Task: estimate the r2SCAN meta-GGA result for Ce3EuErN5 (space group C2/m) (remark: 4f moments left out).
Answer: net magnetization 0.85 μB/atom

Q: What does r2SCAN meta-GGA give for Zr₂Rh₅Ga (space group #55)?
A: The real part of the dielectric function at 633 nm is 17 and the imaginary part of the relative permittivity at 633 nm is 26.

Q: What does r2SCAN meta-GGA give for YRh₄Zn₃ (space group #123)?
A: The Y 4d orbital occupancy per atom is 2.3, the occupied Y 4d band centre relative to EF is -2.65 eV, the Rh 4d orbital occupancy per atom is 8.6, the occupied Rh 4d band centre relative to EF is -1.94 eV, the Zn 3d orbital occupancy per atom is 10 and the occupied Zn 3d band centre relative to EF is -6.71 eV.

Task: estimate the r2SCAN meta-GGA result for Ta5V5Si6 (space group Amm2).
Answer: DOS at EF 0.53 per eV per atom

Q: What does r2SCAN+rVV10 give for a random substitutional alloy of HgₓZn₁₋ₓSe (x = 0.371) (space group #216)?
A: The ΔH_mix is 12.5 meV atom⁻¹, the ΔH_mix/[x(1 − x)] is 0.107 eV per shared site, the density ρ is 6.56 g cm⁻³ and the relative volume deviation from Vegard's law is -0.4 %.

Task: estimate the a photovoltaic cell's simulation (drift-diffusion, with HSE06's gap and AMSET on r2SCAN's bands) result for Mg4ZnSe5 (space group R3m).
Answer: laser power converter efficiency at a wavelength of 450 nm 0.00 %

Task: estimate the r2SCAN meta-GGA result for YPaGe₂O₈ (space group #119).
Answer: theoretical minimum direct band gap 3.60 eV and theoretical electronic band gap Eg with SOC included 3.25 eV

Q: What does r2SCAN with HSE06 band edges give for a Hᵢ center in AGGS (space group #82)?
A: The ZPL (h⁺ capture at q = -1) is 1.66 eV, the relaxation energy for hole capture in charge state -1 is 0.54 eV, the avg. phonon energy (h⁺ capture at q = -1) is 36 meV, the HR factor S, lower limit (h⁺ capture, charge state -1) is 15.0, the classical barrier for nonradiative hole capture in charge state -1 is 0.59 eV and the emission maximum assuming radiative hole capture by a center of charge -1 is 1.12 eV.

Q: What does r2SCAN meta-GGA give for KScHBP2O9 (space group P-1)?
A: The E_hull is 0.0 meV atom⁻¹, the E_coh per atom is 5.70 eV per atom and the density ρ is 2.79 g cm⁻³.

Q: What does optPBE-vdW give for VNb (space group P4/nmm)?
A: The lowest zone-centre optic mode frequency (negative when imaginary) is 113.0 cm⁻¹.

Task: estimate the HSE06 hybrid DFT result for SrMnCl₆ (space group #15).
Answer: theoretical bandgap 1.89 eV

Q: What does GGA-PBEsol give for β-copper aluminum oxide (remark: doubtful)?
A: The direction-averaged optical dielectric constant is 4.827 and the long-wavelength index of refraction (isotropic average) is 2.197.
In the lab, CuAlO2 (R-3m) shows an electronic permittivity of 5.1 (single crystal, in the basal plane, fit to refractive-index dispersion from interference fringes).

Task: estimate the SevenNet-0 (machine-learned potential) result for SnSi₂Ge₃ (space group #36).
Answer: volume 24.2 Å3/atom

Task: estimate the GGA-PBEsol result for Pb₂AlTaO₆ (space group #225) (under biaxial strain of -3% in the (001) plane, other dimensions fixed).
Answer: strain energy per atom 33.56 meV atom⁻¹ and mean biaxial stress (tension positive) -15.75 GPa

Q: What does HSE06 hybrid DFT give for Fe₃Pu(BO₃)₄ (space group #5)?
A: The theoretical bandgap is 2.23 eV.

Task: estimate the r2SCAN meta-GGA result for NaAuGe (space group Pnma).
Answer: formation energy -0.29 eV per atom

Q: What does r2SCAN meta-GGA give for Ca₂Ni₂Ga (space group #71)?
A: The distance between the nearest nickel and gallium atoms is 2.40 angstrom and the distance between the nearest calcium and nickel atoms is 2.99 angstrom.

Task: estimate the r2SCAN+rVV10 result for the Cu₂SiSe₃(010) [Cc]/BaMg₂As₂(0001) [P3̄m1] interface.
Answer: work of separation W_sep 0.75 J/m2, d_min (film–substrate) 2.35 angstrom and interface dipole Δ 1.28 eV

Task: estimate the r2SCAN+rVV10 result for antimony (space group #51).
Answer: DOS at EF 0.33 per eV per atom

Task: estimate the r2SCAN+rVV10 result for Na₃BaSr₂Bi₃ (space group #38).
Answer: mh* along a 0.19 m0, b-axis hole mass mh,b 1.1 m0 and m*h,∥c 1.4 m0

Task: estimate the r2SCAN+U result for NiTi3Sn2(PO4)6 (space group R3).
Answer: magnitude of the Ni spin magnetic moment with spin-orbit coupling 1.72 μB and net spin moment with SOC 2.00 μB per formula unit

Task: estimate the Meep, on r2SCAN with the gap of HSE06 result for In₆ReO₁₂ (space group #148).
Answer: WGP extinction ratio at 248 nm 20.0 dB and wire-grid polarizer transmittance at 248 nm 48 %

Q: What does r2SCAN meta-GGA give for Ti₃Rh₂Au₃ (space group #189)?
A: The average volume of titanium atoms by Bader partitioning is 9.7 Å3, the average volume of rhodium atoms by Bader partitioning is 18.5 Å3 and the average volume of gold atoms by Bader partitioning is 20.9 Å3.

Task: estimate the r2SCAN and r2SCAN+rVV10 result for Sr2Ca2SbAsO (space group I4mm) (remark: signs depend on the cell's orientation).
Answer: linear electrooptic coefficient r13 (electronic only) 0.25 pm/V, linear electrooptic coefficient r33 (electronic only) -0.19 pm/V and linear electrooptic coefficient r51 (electronic only) 0.27 pm/V

Q: What does r2SCAN meta-GGA give for Ba₃Sr₃Ag₂Zn (space group #38)?
A: The net magnetization is 0.00 μB/atom.

Q: What does r2SCAN meta-GGA give for Sm₂SiO₄Se (space group #57)?
A: The formation energy is -3.30 eV per atom.

Q: What does r2SCAN meta-GGA give for the (100) surface of VRhGe (space group Pnma)?
A: The work function φ is 3.99 eV.

Q: What does r2SCAN meta-GGA give for Ag₅(PO₄)F₂ (space group #38) (remark: has imaginary modes; without LO-TO splitting)?
A: The highest phonon wavenumber at q = 0 (without LO–TO splitting) is 980 cm⁻¹.

Task: estimate the r2SCAN with HSE06 band edges result for a S_P center in PtSi₃P₂ (space group #1) (1a site (0.64, 0.98, 0.76), most favorable growth conditions for the defect).
Answer: ΔEf(q = +1) with the Fermi energy at the VBM 0.13 eV, ΔEf(q = 0) with the Fermi energy at the VBM 1.14 eV and ΔEf(q = -1) with the Fermi energy at the VBM 2.34 eV

Task: estimate the r2SCAN meta-GGA result for Y₃Al (space group #71).
Answer: free-carrier plasma frequency 3.05 eV, Fermi velocity vF (rms) 3.46 ×10⁵ m/s, resistivity–mean free path product (ρλ) 19.3 ×10⁻¹⁶ Ω m², minimum plasma frequency 2.56 eV, maximum plasma energy ħω_p 3.48 eV and ρλ along the most favorable axis 15.7 ×10⁻¹⁶ Ω m²

Q: What does r2SCAN meta-GGA give for CuZr₂(AsO₄)₃ (space group #167)?
A: The net magnetization is 0.00 μB/atom.

Q: What does r2SCAN+rVV10 with HSE06 band edges give for a Seᵢ center in ordered Sr₀.₅Ca₀.₅Se (space group #129)?
A: The N_unpaired (q = +1) is 1 and the N_unpaired (q = 0) is 0.00.